According to r2SCAN+U+rVV10, NiI₃ [C2/m, no. 12] has an energy above hull of 113 meV/atom, a states at Fermi level of 0.30 per eV per atom, an unenhanced Sommerfeld coefficient of 2.88 mJ/(mol K²), a density of 5.75 g/cm³ and a formation energy with spin-orbit coupling of -0.100 eV/atom.
According to r2SCAN+DMFT at 600 K with a fixed double counting, paramagnetic, 3R-NbSe₂ [R3m, no. 160] (double counting: fixed, kelvin: 600) has a paramagnet's gap by DMFT of 0.0 eV, a mass enhancement by DMFT of 1.22, an electronic heat capacity coefficient γ by DMFT, per formula unit of 8.3 mJ/(mol K²), a paramagnet's largest lasting local moment along one axis by DMFT of 0.30 μB and a largest instantaneous local moment along one axis by DMFT of 1.68 μB. As measured, NbSe2 (P63/mmc) has a band gap of 0 eV (a metal, no gap) and a Sommerfeld coefficient of 19.08 mJ/(mol K²) (from 0.6 to 10 K, by relaxation calorimetry, on a single crystal).
According to r2SCAN, HgAs₂O₆ [P3̄1m, no. 162] has an isochoric heat capacity (50 K) of 27.9 J/(mol K), an isochoric heat capacity (100 K) of 60.3 J/(mol K), an isochoric heat capacity (200 K) of 118.8 J/(mol K), an isochoric heat capacity (298 K) of 158.4 J/(mol K), an isochoric heat capacity (600 K) of 203.4 J/(mol K) and an isochoric heat capacity (1000 K) of 216.0 J/(mol K).
At the r2SCAN+rVV10, harmonic, at constant volume level, PdSnTe3 [R-3m] shows a harmonic heat capacity at 298 K by r2SCAN of 121.5 J/(mol K).
According to r2SCAN+rVV10, PaHf₂Se₆ [C2/m, no. 12] has an energy above hull of 61 meV/atom, a cohesive energy of 5.56 eV/atom, a states at Fermi level of 0.31 per eV per atom, an unenhanced Sommerfeld coefficient of 6.66 mJ/(mol K²), a density of 7.19 g/cm³ and a formation energy with spin-orbit coupling of -1.519 eV/atom.
At the r2SCAN level, Sc₂Cu₂Zn [P4/mbm, no. 127] shows an energy above hull of 41 meV/atom, a cohesive energy of 3.73 eV/atom, a states at Fermi level of 0.80 per eV per atom, an unenhanced Sommerfeld coefficient of 9.40 mJ/(mol K²) and a density of 5.58 g/cm³.
At the PBEsol+DMFT level, Nb₂Co₇ [C2/m, no. 12] (-0.8% biaxial strain parallel to (100)) shows an electronic heat capacity coefficient γ of 58.185 mJ/(mol K²).
According to PBEsol+DMFT, FeIr₆Cu [P4/mmm, no. 123] ([110] axis strained uniaxially by -1.2%) has an electronic heat capacity coefficient γ of 30.416 mJ/(mol K²).
According to a learned potential, harmonic, on a structure that the potential relaxed and DFT didn't, Sr₄Se₃ [R3̄m, no. 166] has a ratio of the lowest phonon gap's upper edge to its lower (1 if there is no gap) by a learned potential of 1, a zero-point energy by a learned potential of 21.1 meV per atom and a vibrational entropy at 298 K by a learned potential of 292.6 J/(mol K).
According to r2SCAN, quasi-harmonic to first order, at constant pressure, with the electrons' part, if any, Cu2MgHfO4 [P2/m] has a heat capacity at constant pressure at 300 K by r2SCAN of 157.6 J/(mol K).
According to r2SCAN, RuRhPt₄ [P4/mmm, no. 123] has an energy above hull of 11 meV/atom, a cohesive energy of 5.76 eV/atom, a states at Fermi level of 1.04 per eV per atom, an unenhanced Sommerfeld coefficient of 14.76 mJ/(mol K²), a density of 18.43 g/cm³ and a formation energy with spin-orbit coupling of -0.014 eV/atom.
According to r2SCAN, B₄As₃P [Cm, no. 8] has a mean linear thermal expansion coefficient at 300 K of 3.579 10⁻⁶/K, a mean Grüneisen parameter at 300 K of 0.773, a heat capacity at constant pressure at 300 K of 131.76 J/(mol K) and an entropy at 298.15 K of 111.92 J/(mol K).
At the r2SCAN, harmonic, at constant volume level, Hf₃TiO₈ [P1̄, no. 2] shows a harmonic heat capacity at 298 K by r2SCAN of 223 J/(mol K).
At the r2SCAN level, Tm2ZnS4 [Pnma] shows an isochoric heat capacity (50 K) of 47.6 J/(mol K), an isochoric heat capacity (100 K) of 99.4 J/(mol K), an isochoric heat capacity (200 K) of 146.3 J/(mol K), an isochoric heat capacity (298 K) of 160.3 J/(mol K), an isochoric heat capacity (600 K) of 170.8 J/(mol K) and an isochoric heat capacity (1000 K) of 173.6 J/(mol K).
According to r2SCAN, Hf₃C₂S [P6₃/mmc, no. 194] has an energy above hull of 0.0 meV/atom, a cohesive energy of 7.57 eV/atom, a states at Fermi level of 0.15 per eV per atom, an unenhanced Sommerfeld coefficient of 2.10 mJ/(mol K²), a density of 11.61 g/cm³ and a formation energy with spin-orbit coupling of -1.360 eV/atom.
At the PBEsol+DMFT level, NiPt [R3̄m, no. 166] shows an electronic heat capacity coefficient γ of 24.12 mJ/(mol K²). When Pt0.5Ni0.5 (alloy, disordered fcc, Fm-3m) is measured, the Sommerfeld coefficient is 12.81 mJ/(mol K²) (polycrystal, disordered, low-temperature specific heat).